Calculated properties

When unstrained MgMoN2 (P63/mmc) is measured, c = 10.472 Å (powder XRD). DFT (r2SCAN) gives MgMoN2 (magnesium molybdenum nitride) in No. 194 ((10-10) biaxial strain, ε = +3%) a unit cell dimension c of 10.84 Å, a D_calc of 6.090 g cm⁻³, a ⟨d_NN⟩ of 2.125 Å, a shortest Mg nearest-neighbour distance of 2.172 Å, a distance from Mg to its farthest first-shell neighbor of 2.215 Å and a strain along the (10-10) plane normal of -1.231 %.
DFT (r2SCAN) gives Nb2O5 in C2/m (remark: doubtful: two programs disagree under PBEsol) a unit cell dimension c of 5.482 Å.
Experimentally, unstrained GdMnSi (P4/nmm) has a = 4.016, c = 7.16 Å (polycrystal, powder X-ray diffraction). DFT-PBEsol gives GdMnSi (gadolinium manganese silicide) in No. 129 ((100) biaxial strain, ε = -0.5%) a unit cell dimension c of 7.020 Å, a D_calc of 7.455 g cm⁻³, a ⟨d_NN⟩ of 2.565 Å, a shortest Si nearest-neighbour distance of 2.390 Å, a distance from Si to its farthest first-shell neighbor of 2.397 Å and a strain along the (100) plane normal of 0.502 %.
Experiment gives unstrained BeO (hexagonal, P63mc) a = 2.698, c = 4.38 Å. Experiment gives unstrained BeO (wurtzite, P63mc) a density of 3.01 g/cm³ (X-ray density). DFT (r2SCAN) gives wurtzite BeO in No. 186 ((10-10) biaxial strain, ε = -1%) a unit cell dimension c of 4.332 Å, a D_calc of 3.066 g cm⁻³, a ⟨d_NN⟩ of 1.636 Å, a shortest Be nearest-neighbour distance of 1.636 Å, a distance from Be to its farthest first-shell neighbor of 1.643 Å and a strain along the (10-10) plane normal of 0.467 %.
r2SCAN+D3(BJ) predicts that VWO5 (vanadium tungsten oxide) in No. 85 (remark: doubtful: two programs disagree under rVV10) has a unit cell dimension c of 4.252 Å.
DFT (r2SCAN) gives IrPdGe in P4/nmm (-1% biaxial strain in the (100) plane) a unit cell dimension c of 6.185 Å, a D_calc of 13.12 g cm⁻³, a ⟨d_NN⟩ of 2.400 Å, a shortest Ir nearest-neighbour distance of 2.455 Å, a distance from Ir to its farthest first-shell neighbor of 3.041 Å and a strain along the (100) plane normal of 1.177 %.
DFT (r2SCAN) gives ordered Zn0.5Hg0.5Se0.25Te0.75 in No. 156 ((10-10) biaxial strain, ε = -1.6%) a unit cell dimension c of 14.32 Å, a D_calc of 6.867 g cm⁻³, a ⟨d_NN⟩ of 2.642 Å, a shortest Zn nearest-neighbour distance of 2.626 Å, a distance from Zn to its farthest first-shell neighbor of 2.684 Å and a strain along the (10-10) plane normal of 1.589 %.
Experimentally, unstrained SrBi2O6 (P-31m) has a = 5.541, c = 5.34 Å (diffraction). DFT (r2SCAN) predicts that SrBi2O6 (strontium bismuth oxide) in No. 162 (+3% [11-20] uniaxial strain) has a unit cell dimension c of 5.317 Å, a D_calc of 6.842 g cm⁻³, a ⟨d_NN⟩ of 2.165 Å, a shortest O nearest-neighbour distance of 2.114 Å, a distance from O to its farthest first-shell neighbor of 2.143 Å and a mean lateral strain ε_lat of -1.138 %.
In the lab, unstrained PtMn (L1_0, P4/mmm) shows a = 2.83, c = 3.665 Å (primitive tetragonal cell). DFT-PBEsol gives CuAu-I-type PtMn (+2.25% [100] uniaxial strain) (remark: doubtful: the run may have ended in a false, metastable or unconverged electronic or spin state) a unit cell dimension c of 3.647 Å.
DFT (r2SCAN) gives Mg2Zn3SSe4 in R3m (-1.5% biaxial strain in the (10-10) plane) a unit cell dimension c of 49.02 Å, a D_calc of 4.282 g cm⁻³, a ⟨d_NN⟩ of 2.431 Å, a shortest Zn nearest-neighbour distance of 2.320 Å, a distance from Zn to its farthest first-shell neighbor of 2.466 Å and a strain along the (10-10) plane normal of 1.363 %.
hybrid DFT (HSE06) predicts that Cs2PdHgBr6 (cesium palladium mercury bromide) in No. 139 (-1% [100] uniaxial strain) has a unit cell dimension c of 11.45 Å, a D_calc of 4.784 g cm⁻³, a ⟨d_NN⟩ of 2.760 Å, a shortest Br nearest-neighbour distance of 2.451 Å, a distance from Br to its farthest first-shell neighbor of 2.458 Å and a mean lateral strain ε_lat of 0.288 %.